Simulation summary

CsCdP3O9 in Pnma
functional: DFT-r2SCAN
isochoric heat capacity (50 K): 66 J/(mol K)
isochoric heat capacity (100 K): 118 J/(mol K)
isochoric heat capacity (200 K): 186 J/(mol K)
isochoric heat capacity (298 K): 231 J/(mol K)
isochoric heat capacity (600 K): 300 J/(mol K)
isochoric heat capacity (1000 K): 329 J/(mol K)

CaZr2TeO8 in Cmmm
functional: DFT-r2SCAN
isochoric heat capacity (50 K): 29 J/(mol K)
isochoric heat capacity (100 K): 86 J/(mol K)
isochoric heat capacity (200 K): 176 J/(mol K)
isochoric heat capacity (298 K): 224 J/(mol K)
isochoric heat capacity (600 K): 276 J/(mol K)
isochoric heat capacity (1000 K): 290 J/(mol K)

intermetallic PtCuAl<sub>2</sub> in Fm-3m
functional: PET-OMAD-S (machine-learned potential)
lowest optical phonon at the zone centre (negative if imaginary): 90.33 cm⁻¹
mean linear thermal expansion coefficient at 300 K: 19.08 10⁻⁶/K
mean Grüneisen parameter at 300 K: 3.109
heat capacity at constant pressure at 300 K: 97.16 J/(mol K)
entropy at 298.15 K: 141.88 J/(mol K)

Cu4MoO5 in Cm
functional: PET-MAD, harmonic, at constant volume, on a structure that the potential relaxed and DFT didn't
harmonic heat capacity at 298 K by a learned potential: 195 J/(mol K)

La5Ni2Ge5 in C2/m
functional: DFT-r2SCAN
energy above hull: 86 meV/atom
cohesive energy: 4.82 eV/atom
states at Fermi level: 0.64 per eV per atom
unenhanced Sommerfeld coefficient: 18.1 mJ/(mol K²)
density: 6.74 g/cm³

magnesium scandium rhodium oxide (MgScRhO<sub>4</sub>) in Imma
functional: DFT-r2SCAN
vibrational entropy (50 K): 4.2 J/(mol K)
vibrational entropy (100 K): 19.6 J/(mol K)
vibrational entropy (200 K): 65.8 J/(mol K)
vibrational entropy (298 K): 111.3 J/(mol K)
vibrational entropy (600 K): 214.2 J/(mol K)
vibrational entropy (1000 K): 298.9 J/(mol K)

intermetallic CoIn<sub>4</sub> in Pm-3m
functional: DFT-PBEsol
lowest optical phonon at the zone centre (negative if imaginary): 40.43 cm⁻¹
mean linear thermal expansion coefficient at 300 K: 11.19 10⁻⁶/K
mean Grüneisen parameter at 300 K: 1.280
heat capacity at constant pressure at 300 K: 123.50 J/(mol K)
entropy at 298.15 K: 246.00 J/(mol K)

intermetallic Pd<sub>3</sub>Pt<sub>4</sub>In in C2/m
functional: DFT-r2SCAN
energy above hull: 26 meV/atom
cohesive energy: 4.92 eV/atom
states at Fermi level: 1.09 per eV per atom
unenhanced Sommerfeld coefficient: 20.48 mJ/(mol K²)
density: 16.16 g/cm³
formation energy with spin-orbit coupling: -0.230 eV/atom

intermetallic Pt<sub>3</sub>Ag<sub>7</sub> in Amm2
functional: DFT-r2SCAN
energy above hull: 53 meV/atom
cohesive energy: 3.71 eV/atom
states at Fermi level: 0.29 per eV per atom
unenhanced Sommerfeld coefficient: 6.8 mJ/(mol K²)
density: 13.45 g/cm³
formation energy with spin-orbit coupling: 0.016 eV/atom

intermetallic MgGa<sub>6</sub> in P4/nbm
functional: DFT-r2SCAN
energy above hull: 61 meV/atom
cohesive energy: 2.69 eV/atom
states at Fermi level: 0.31 per eV per atom
unenhanced Sommerfeld coefficient: 5.11 mJ/(mol K²)
density: 5.61 g/cm³

zirconium nickel palladium arsenide (Zr<sub>3</sub>Ni<sub>3</sub>PdAs<sub>4</sub>) in Pm
functional: DFT-r2SCAN
energy above hull: 41 meV/atom
cohesive energy: 5.11 eV/atom
states at Fermi level: 0.16 per eV per atom
unenhanced Sommerfeld coefficient: 4.1 mJ/(mol K²)
density: 7.71 g/cm³

intermetallic LaNi<sub>3</sub>Zn<sub>9</sub> in C2/m
functional: DFT-r2SCAN
energy above hull: 47 meV/atom
cohesive energy: 2.66 eV/atom
states at Fermi level: 0.46 per eV per atom
unenhanced Sommerfeld coefficient: 14.0 mJ/(mol K²)
density: 7.90 g/cm³

TaTi2Fe3As3 in Amm2
functional: PBEsol+DMFT
electronic heat capacity coefficient γ: 26.253 mJ/(mol K²)

molybdenum vanadium selenide (Mo<sub>2</sub>VSe<sub>6</sub>) in Cm, 2D form, 1 layer
functional: PBEsol+DMFT
electronic heat capacity coefficient γ: 41.706 mJ/(mol K²)

silver chromium fluoride (Ag<sub>2</sub>CrF<sub>6</sub>) in P-1
functional: r2SCAN+U
isochoric heat capacity (50 K): 62.1 J/(mol K)
isochoric heat capacity (100 K): 114.3 J/(mol K)
isochoric heat capacity (200 K): 171.0 J/(mol K)
isochoric heat capacity (298 K): 195.3 J/(mol K)
isochoric heat capacity (600 K): 216.0 J/(mol K)
isochoric heat capacity (1000 K): 221.4 J/(mol K)

intermetallic PtNi<sub>2</sub>, slab model of the (010) surface, about 11 Å thick, with Pd for the outermost Ni
functional: PBEsol+DMFT
electronic heat capacity coefficient γ: 25.896 mJ/(mol K²)

monoclinic TbNbO<sub>4</sub>
functional: first-order quasi-harmonic phonons in HSE06 (with r2SCAN's k-mesh correction)
mean linear thermal expansion at 300 K by HSE06: 10.9 10⁻⁶/K
mean Grüneisen parameter at 300 K by HSE06: 1.81
thermal pressure coefficient at 300 K by HSE06: 4.58 MPa/K
Reuss bulk modulus at 300 K by HSE06: 126.4 GPa
heat capacity at constant pressure at 300 K by HSE06: 115.8 J/(mol K)
volume at 300 K with vibrations by HSE06: 12.53 Å³ per atom
experiment: volume = 12.99 Å³/atom (296 K, diffraction)

HfZr2IrAu2In3 in Amm2
functional: DFT-r2SCAN
energy above hull: 84 meV/atom
cohesive energy: 4.90 eV/atom
states at Fermi level: 0.48 per eV per atom
unenhanced Sommerfeld coefficient: 10.08 mJ/(mol K²)
density: 11.84 g/cm³
formation energy with spin-orbit coupling: -0.602 eV/atom

zirconium tungsten molybdenum nitride (ZrW<sub>2</sub>MoN<sub>2</sub>) in P4mm, (110) face, 8.5 Å film
functional: PBEsol+DMFT
electronic heat capacity coefficient γ: 10.182 mJ/(mol K²)

SiSn in Pmma
functional: PET-OMAD-S (machine-learned potential)
lowest optical phonon at the zone centre (negative if imaginary): 59.57 cm⁻¹
mean linear thermal expansion coefficient at 300 K: 4.988 10⁻⁶/K
mean Grüneisen parameter at 300 K: 0.620
heat capacity at constant pressure at 300 K: 45.24 J/(mol K)
entropy at 298.15 K: 65.92 J/(mol K)

A-site-ordered perovskite BaLaCo<sub>2</sub>O<sub>6</sub> in P4/mmm
functional: r2SCAN+U
energy above hull: 69 meV/atom
states at Fermi level: 0.16 per eV per atom
unenhanced Sommerfeld coefficient: 3.7 mJ/(mol K²)
density: 6.80 g/cm³

Nb<sub>3</sub>B<sub>2</sub>As in P6<sub>3</sub>/mmc
functional: DFT-r2SCAN
energy above hull: 87 meV/atom
cohesive energy: 6.50 eV/atom
states at Fermi level: 0.22 per eV per atom
unenhanced Sommerfeld coefficient: 3.12 mJ/(mol K²)
density: 7.42 g/cm³

WFe2Ni in I-4m2
functional: DFT-r2SCAN
energy above hull: 203 meV/atom
cohesive energy: 5.34 eV/atom
states at Fermi level: 0.57 per eV per atom
unenhanced Sommerfeld coefficient: 5.40 mJ/(mol K²)
density: 12.17 g/cm³
formation energy with spin-orbit coupling: 0.150 eV/atom

intermetallic VAu(100) surface in P2<sub>1</sub>/m, 5.5 Å film
functional: PBEsol+DMFT
electronic heat capacity coefficient γ: 7.990 mJ/(mol K²)